Calculated properties

When Ti₆CrSn₂ (P6̄2m, #189) is calculated with r²SCAN + SOC, the magneto-crystalline anisotropy energy density K_MCA is 0.070 MJ/m³ and the MCA energy is 0.071 meV per magnetic atom.

When amorphous In52Ga48 oxide is calculated with DFT-r2SCAN (remark: a learned potential made the glass), the dielectric constant κ (static) is 14.2.

When CaFe2BiO6 (R3) is calculated with CHGNet 0.3.0 (machine-learned potential), the bulk modulus K is 57 GPa.

We ran r²SCAN+rVV10 on melt-quenched amorphous B₄₅N₂₃Si₃₂ (density 2.459 g/cm³) (remark: a learned potential made the glass; the alloy has partly unmixed; this method failed its lab check; its conductivities tend to be low) and found that its Allen–Feldman thermal conductivity κ_AF at T = 600 K is 1.19 W m⁻¹ K⁻¹.

When Ti₂NiPtCu₂Al₂ (P4̄m2, #115) is calculated with DFT-r2SCAN, the Im ε_inter at ħω = 0.5 eV is 5.8, the Im ε_inter at ħω = 0.75 eV is 32, the Im ε_inter at ħω = 1 eV is 47, the Im ε_inter at ħω = 1.25 eV is 38, the Im ε_inter at ħω = 1.5 eV is 24 and the Im ε_inter at ħω = 2 eV is 18.

We ran DFT-HSE06 on Mg substituting for Hf in HfSe3 (P21/m) (6.25% Mg) and found that its calculated maximum gap around the Fermi energy is 0.721 eV. In experiments on undoped HfSe3 (ZrSe3 type, P21/m), the optical gap is 1.02 eV (diffuse reflectance spectroscopy).

We ran DFT-r2SCAN on FrAu (Fm3̄m, #225) and found that its electronic dielectric permittivity ε_el (r2SCAN meta-GGA) is 4.08.

When PtSi₃P₂ (P1, #1) is calculated with HSE06 + SOC, the thermopower S (undoped, best-conducting direction, 600 K) is -571 μV K⁻¹ and the thermopower S (undoped, best-conducting direction, 900 K) is -416 μV K⁻¹.

We ran r²SCAN with HSE06 band edges on Sm on Au's site in Au2(Se2O5)(SeO3)2 (C2/c) (site 4c at 0.25 0.25 0) and found that its ZPL of the conduction-band-to-defect transition (initial charge state +1) is 2.36 eV, its E_rel (e⁻ capture at q = +1) is 0.72 eV, its mean phonon energy E_ph for capture of an electron by the +1 charge state is 57 meV, its lower-bound Huang-Rhys factor for capture of an electron by the defect with charge +1 is 12.7, its configuration-coordinate crossing-point barrier for electron capture by the +1 charge state is 0.93 eV and its emission peak energy for radiative electron capture in charge state +1 is 1.64 eV.

When Ga₄PAs₃ (R3m, #160) is calculated with DFT-HSE06, the calculated min. direct gap is 1.588 eV. When Ga4PAs3 (alloy, F-43m) is measured, the band gap is 1.72 eV (film, photoluminescence).

We ran DFT-HSE06 on Sn₂SiGe₂ (R3m, #160) and found that its volume per atom is 27.0 Å3/atom.

We ran DFT-r2SCAN on Am(OH)₃ (P6₃/m, #176) and found that its electric field gradient V_zz at O is 13.1 ×10²¹ V/m², its EFG asymmetry (O) is 0.04, its O NQCC (absolute value) is 8.08 MHz, its position of the highest-frequency peak in the oxygen NQR spectrum is 2.42 MHz, its electric field gradient V_zz at H is 4.55 ×10²¹ V/m² and its EFG asymmetry (H) is 0.01.

We ran r²SCAN+rVV10 shifted to the HSE06 gap on C14H26AuF6N10Ni2O4P (P-1) and found that its long-wavelength limit of the optical refractive index n_∞ is 1.59, its high-frequency relative permittivity is 2.53, its 589 nm refractive index is 1.61, its Δn(λ → ∞) is 0.100, its refractive-index anisotropy at 589 nm is 0.106 and its reciprocal dispersive power is 36.

When Ni₃AgCuAl₃ (Pmm2, #25) is calculated with DFT-r2SCAN, the formation energy per atom is -0.24 eV/atom.

When In₃AsS₃ (Cm, #8) (+4.5% strain along [001], no Poisson relaxation) is calculated with MACE-MPA-0+D3(BJ) (machine-learned potential) (remark: without LO-TO splitting), the highest Γ-point phonon frequency is 325 cm^-1.

We ran rVV10 on ZrNiCuAl (P63mc) and found that its formation energy per atom is -0.49 eV/atom.